DFT results

With DFT-r2SCAN, we obtain for Hf2TaC2N (P3m1) an electronic density of states near the Fermi level (within about 0.2 eV) of 0.248 states/eV per atom, a Voigt–Reuss–Hill shear modulus of 188.8 GPa, a modulus of elasticity (Hill average) of 461.5 GPa, a stiffness matrix element C11 of 519.7 GPa, a stiffness matrix element C12 of 148.3 GPa and a stiffness matrix element C13 of 162.1 GPa.
Calculations on a (0001) film of Pb (lead) (approximately 15 Å thick, with Ge on the outermost Pb sites) with DFT-PBEsol yield an electronic density of states near the Fermi level (within about 0.2 eV) of 0.564 states/eV per atom.
With DFT (LDA), we obtain for the Mo1 N2 Ta1 (10-10) surface (P-3m1) (4.9 Å slab) (remark: doubtful) an electronic density of states near the Fermi level (within about 0.2 eV) of 0.381 states/eV per atom.
With PBE+D3(BJ), we obtain for a sheet of In2GaSe4 (two layers, parallel, Se over In) an electronic density of states near the Fermi level (within about 0.2 eV) of 0.445 states/eV per atom and an adhesion energy between the two layers of 0.310 J m⁻².
Calculations on C2 Mo2 N1 Ta1 (P-3m1) (at the lattice parameters of Hf₂TaC₂N) with DFT-PBE yield an electronic density of states near the Fermi level (within about 0.2 eV) of 0.595 states/eV per atom.
With LAK, we obtain for C49 TiSi2 (Cmcm) an electronic density of states near the Fermi level (within about 0.2 eV) of 0.239 states/eV per atom and an energy relative to the Fddd phase of -19.43 meV/atom.
Calculations on hcp scandium with r²SCAN+rVV10 (remark: doubtful) yield an electronic density of states near the Fermi level (within about 0.2 eV) of 1.915 states/eV per atom.
Calculations on rutile-type osmium dioxide ((110)-plane biaxial strain: -1.5%) with DFT-PBE yield an electronic density of states near the Fermi level (within about 0.2 eV) of 0.520 states/eV per atom, an elastic strain energy of 12.21 meV/atom and an average in-plane stress (tensile positive) of -11.75 GPa.
Calculations on rock-salt NbC (Fm-3m) (+1.6% biaxial strain in the (111) plane) with DFT-r2SCAN yield an electronic density of states near the Fermi level (within about 0.2 eV) of 0.360 states/eV per atom, an avg. Fermi velocity v_F of 8.228 10⁵ m/s, a direction-averaged Drude plasma frequency of 7.547 eV, an ab-plane unscreened plasma frequency of 7.484 eV, a ħω_p,c of 7.672 eV and a product of resistivity and electron mean free path, averaged over directions of 7.215 10⁻¹⁶ Ω m².
Calculations on CsCl-type ruthenium aluminide with DFT-PBEsol yield an electronic density of states near the Fermi level (within about 0.2 eV) of 0.772 states/eV per atom, an avg. Fermi velocity v_F of 5.696 10⁵ m/s, a Voigt–Reuss–Hill shear modulus of 116.4 GPa, a modulus of elasticity (Hill average) of 296.8 GPa, a stiffness matrix element C11 of 342.2 GPa and a stiffness matrix element C12 of 159.2 GPa. Experiment gives it a shear modulus of 106 GPa (polycrystal, experimental column of Table 8) and a Young's modulus of 267 GPa (B2).
With DFT (LDA), we obtain for AlB2-type hafnium diboride an electronic density of states near the Fermi level (within about 0.2 eV) of 0.102 states/eV per atom.
With DFT-PBEsol, we obtain for Hf1 Si1 Ti1 (R3m) an electronic density of states near the Fermi level (within about 0.2 eV) of 0.433 states/eV per atom and an avg. Fermi velocity v_F of 2.495 10⁵ m/s.
With DFT-r2SCAN, we obtain for CsCl-type LaIn an electronic density of states near the Fermi level (within about 0.2 eV) of 0.449 states/eV per atom and an avg. Fermi velocity v_F of 4.026 10⁵ m/s.
With revPBE, we obtain for Cu1 W3 (Pm-3m) an electronic density of states near the Fermi level (within about 0.2 eV) of 0.546 states/eV per atom and an avg. Fermi velocity v_F of 6.058 10⁵ m/s.
Calculations on TaWN2 (Imm2) with DFT-PBE yield an electronic density of states near the Fermi level (within about 0.2 eV) of 0.343 states/eV per atom and an avg. Fermi velocity v_F of 5.521 10⁵ m/s.
Calculations on Ta (tantalum) (Im-3m) (at a pressure of 16 GPa) with DFT-r2SCAN yield an electronic density of states near the Fermi level (within about 0.2 eV) of 1.173 states/eV per atom and an avg. Fermi velocity v_F of 6.673 10⁵ m/s.